First-principles data

BaCu5In2 (Immm) by r2SCAN => energy above the hull (EAH) 237 meV per atom, E_coh 3.30 eV atom⁻¹, DOS at the Fermi level 0.43 per eV per atom, γ_bare 8.00 mJ/(mol K²), crystallographic density Dx 7.33 g/cm^3
Na10SrSn12 (I-43m) by r2SCAN => phonon entropy Sph(50 K) 189 J/(mol K), phonon entropy Sph(100 K) 458 J/(mol K), phonon entropy Sph(200 K) 812 J/(mol K), phonon entropy Sph(298 K) 1033 J/(mol K), phonon entropy Sph(600 K) 1428 J/(mol K), phonon entropy Sph(1000 K) 1720 J/(mol K)
Sc5Mg2Ni2Au (P4/mbm, No. 127) by r2SCAN => energy above the hull (EAH) 16 meV per atom, E_coh 4.03 eV atom⁻¹, DOS at the Fermi level 0.63 per eV per atom, γ_bare 14.8 mJ/(mol K²), crystallographic density Dx 4.87 g/cm^3, spin-orbit-corrected formation energy per atom -0.414 eV atom⁻¹
Co2Pt2CuAl (P4mm, No. 99) by PBEsol+DMFT => Sommerfeld constant 84.42 mJ/(mol K²)
AgSbTe2 (R-3m) by PBEsol => wavenumber of the lowest-lying optical phonon at the Brillouin zone centre (negative if imaginary) 74.80 1/cm, αV/3 (300 K) 19.34 ppm/°C, thermodynamic Grüneisen parameter γth at room temperature 2.318, heat capacity at room temperature under constant pressure 103.08 J/(mol K), S_298.15 197.16 J/(mol K) [expt.: AgSbTe2 (Fm-3m): Grüneisen parameter = 2 (approximate value), standard entropy = 204.6 J/(mol K) (298 K, EMF); AgSbTe2 (disordered rock salt, Fm-3m): heat capacity = 105 J/(mol K) (ceramic, 295 K, differential scanning calorimetry)]
BaB2Se6 (Cmce, No. 64) by r2SCAN => phonon entropy Sph(50 K) 61.2 J/(mol K), phonon entropy Sph(100 K) 135.0 J/(mol K), phonon entropy Sph(200 K) 239.4 J/(mol K), phonon entropy Sph(298 K) 313.2 J/(mol K), phonon entropy Sph(600 K) 457.2 J/(mol K), phonon entropy Sph(1000 K) 568.8 J/(mol K)
Fe11Co5 (P4/mmm, No. 123) by r2SCAN => energy above the hull (EAH) 4 meV per atom, E_coh 4.84 eV atom⁻¹, DOS at the Fermi level 0.39 per eV per atom, γ_bare 14.9 mJ/(mol K²), crystallographic density Dx 8.25 g/cm^3
Ni2AuCu (I-4m2, No. 119), (100) face, 3.7 Å film by PBEsol+DMFT => Sommerfeld constant 95.88 mJ/(mol K²)
Fe4HfSi3 (P4/mmm, No. 123), -2% biaxial strain in the (001) plane by PBEsol+DMFT => Sommerfeld constant 8.968 mJ/(mol K²)
half-Heusler LuPtSb (F-43m) by r2SCAN => phonon entropy Sph(50 K) 15.9 J/(mol K), phonon entropy Sph(100 K) 48.0 J/(mol K), phonon entropy Sph(200 K) 93.3 J/(mol K), phonon entropy Sph(298 K) 121.8 J/(mol K), phonon entropy Sph(600 K) 173.4 J/(mol K), phonon entropy Sph(1000 K) 211.5 J/(mol K)
CdBe2Se3 (Fdd2, No. 43) by r2SCAN => phonon entropy Sph(50 K) 20.4 J/(mol K), phonon entropy Sph(100 K) 58.2 J/(mol K), phonon entropy Sph(200 K) 123.6 J/(mol K), phonon entropy Sph(298 K) 172.2 J/(mol K), phonon entropy Sph(600 K) 268.8 J/(mol K), phonon entropy Sph(1000 K) 343.8 J/(mol K)
AuBr2 (P-1, No. 2), temperature: 300 by self-consistent phonons (a learned potential corrected by r²SCAN+rVV10, on DFT's structure as the potential relaxed it when warm) => lowest static phonon frequency in the supercell at room temperature (SCPH, r2SCAN-corrected potential) 10 1/cm, lowest static phonon frequency among unit-cell-doubling modes at room temperature from SCPH using an r²SCAN-corrected interatomic potential 10 1/cm, static frequency of the lowest-lying zone-centre optic mode at room temperature by SCPH with an interatomic potential corrected to the r2SCAN level 22 1/cm, SCPH anharmonicity parameter σ at room temperature with quantum nuclear motion, using an interatomic potential corrected to the r2SCAN level 0.30, vibrational contribution to the free energy at room temperature by SCPH with an interatomic potential corrected to the r2SCAN level -67.0 meV per atom, SCPH vibrational entropy S_vib at room temperature (r2SCAN-corrected potential) 142.8 J/(mol K)
alpha-V2O5 (Pmmn) by r²SCAN+rVV10, harmonic, at constant volume => CV(298 K) from r2SCAN harmonic phonons 123.9 J/(mol K) [expt.: heat capacity = 127.6 J/(mol K) (powder, 298 K, drop calorimetry)]
a-Ge–Si–P–Te (26 at.% Ge, 7 at.% Si, 14 at.% P and 53 at.% Te) by r²SCAN+rVV10 (remark: a learned potential made the glass) => vibrational contribution to the entropy at room temperature 5.05 k_B per atom, vibrational zero-point energy 27.3 meV per atom
a-Ge–As–Te–Se (44 at.% Ge, 26 at.% As, 10 at.% Te and 20 at.% Se) by r²SCAN+rVV10 (remark: a learned potential made the glass) => vibrational contribution to the entropy at room temperature 4.71 k_B per atom, vibrational zero-point energy 27.2 meV per atom
Sr2Pd4Si3 (Cmce, No. 64) by r2SCAN => energy above the hull (EAH) 135 meV per atom, E_coh 4.43 eV atom⁻¹, DOS at the Fermi level 0.46 per eV per atom, γ_bare 9.72 mJ/(mol K²), crystallographic density Dx 6.90 g/cm^3
magnesium pyrovanadate (Mg2V2O7) (C2/c, No. 15) by r2SCAN => phonon entropy Sph(50 K) 14 J/(mol K), phonon entropy Sph(100 K) 48 J/(mol K), phonon entropy Sph(200 K) 129 J/(mol K), phonon entropy Sph(298 K) 198 J/(mol K), phonon entropy Sph(600 K) 355 J/(mol K), phonon entropy Sph(1000 K) 486 J/(mol K) [expt.: Mg2V2O7 (phase not stated): standard entropy = 200.3 J/(mol K) (298 K)]
RhPt2Zn (I4/mmm, No. 139) by PBEsol+DMFT => Sommerfeld constant 17.552 mJ/(mol K²)
YCN2F (Cmcm, No. 63) by PBEsol => wavenumber of the lowest-lying optical phonon at the Brillouin zone centre (negative if imaginary) 131.8 1/cm, average high-frequency dielectric constant 4.245, αV/3 (300 K) 10.21 ppm/°C, thermodynamic Grüneisen parameter γth at room temperature 1.024, heat capacity at room temperature under constant pressure 89.25 J/(mol K), S_298.15 89.35 J/(mol K)
Cu2Cd3P10 (R3m) by r²SCAN, harmonic, at constant volume => CV(298 K) from r2SCAN harmonic phonons 322 J/(mol K)
RuCo2Ni2 (C2/m, No. 12) by PBEsol+DMFT => Sommerfeld constant 52.45 mJ/(mol K²)
TaAu (P4/nmm, No. 129) by PBEsol => wavenumber of the lowest-lying optical phonon at the Brillouin zone centre (negative if imaginary) 51.15 1/cm, αV/3 (300 K) 9.166 ppm/°C, thermodynamic Grüneisen parameter γth at room temperature 2.312, heat capacity at room temperature under constant pressure 50.50 J/(mol K), S_298.15 84.98 J/(mol K)
SrTiSi3O9 (P-6c2, No. 188) by r2SCAN => constant-volume heat capacity (Cv, 50 K) 34 J/(mol K), constant-volume heat capacity (Cv, 100 K) 88 J/(mol K), constant-volume heat capacity (Cv, 200 K) 174 J/(mol K), constant-volume heat capacity (Cv, 298 K) 228 J/(mol K), constant-volume heat capacity (Cv, 600 K) 304 J/(mol K), constant-volume heat capacity (Cv, 1000 K) 330 J/(mol K)
SrZnIn6 (P4/mmm, No. 123) by r2SCAN => energy above the hull (EAH) 20 meV per atom, E_coh 2.46 eV atom⁻¹, DOS at the Fermi level 0.28 per eV per atom, γ_bare 5.28 mJ/(mol K²), crystallographic density Dx 6.45 g/cm^3
Li3AmSb2 (P-3m1) by r2SCAN => constant-volume heat capacity (Cv, 50 K) 49.8 J/(mol K), constant-volume heat capacity (Cv, 100 K) 88.2 J/(mol K), constant-volume heat capacity (Cv, 200 K) 124.2 J/(mol K), constant-volume heat capacity (Cv, 298 K) 136.8 J/(mol K), constant-volume heat capacity (Cv, 600 K) 146.4 J/(mol K), constant-volume heat capacity (Cv, 1000 K) 148.2 J/(mol K)
SrZn5 (P6/mmm, No. 191) by r2SCAN => phonon entropy Sph(50 K) 30.6 J/(mol K), phonon entropy Sph(100 K) 94.2 J/(mol K), phonon entropy Sph(200 K) 183.6 J/(mol K), phonon entropy Sph(298 K) 240.6 J/(mol K), phonon entropy Sph(600 K) 343.8 J/(mol K), phonon entropy Sph(1000 K) 419.4 J/(mol K)
CaYPt2P2 (P-3m1) by r2SCAN => energy above the hull (EAH) 1 meV per atom, E_coh 5.46 eV atom⁻¹, DOS at the Fermi level 0.17 per eV per atom, γ_bare 2.46 mJ/(mol K²), crystallographic density Dx 8.26 g/cm^3, spin-orbit-corrected formation energy per atom -1.389 eV atom⁻¹
MgZr4Co5 (P4/mmm, No. 123) by r2SCAN => energy above the hull (EAH) 36 meV per atom, E_coh 5.04 eV atom⁻¹, DOS at the Fermi level 0.52 per eV per atom, γ_bare 12.4 mJ/(mol K²), crystallographic density Dx 7.04 g/cm^3
Hf9Mo4Si (P6_3/mmc, No. 194) by r2SCAN => energy above the hull (EAH) 9 meV per atom, E_coh 6.26 eV atom⁻¹, DOS at the Fermi level 0.60 per eV per atom, γ_bare 19.9 mJ/(mol K²), crystallographic density Dx 12 g/cm^3, spin-orbit-corrected formation energy per atom -0.235 eV atom⁻¹
InZrSe2 (P-3m1, No. 164) by r²SCAN+rVV10 => energy above the hull (EAH) 45 meV per atom, E_coh 4.64 eV atom⁻¹, DOS at the Fermi level 0.37 per eV per atom, γ_bare 3.52 mJ/(mol K²), crystallographic density Dx 6.05 g/cm^3
WCoPt2 (Cmcm, No. 63) by PBEsol+DMFT => Sommerfeld constant 19.048 mJ/(mol K²)
Ba2CaCuMn2F14 (C2/c, No. 15) by r²SCAN+U => phonon entropy Sph(50 K) 46 J/(mol K), phonon entropy Sph(100 K) 156 J/(mol K), phonon entropy Sph(200 K) 364 J/(mol K), phonon entropy Sph(298 K) 524 J/(mol K), phonon entropy Sph(600 K) 846 J/(mol K), phonon entropy Sph(1000 K) 1094 J/(mol K)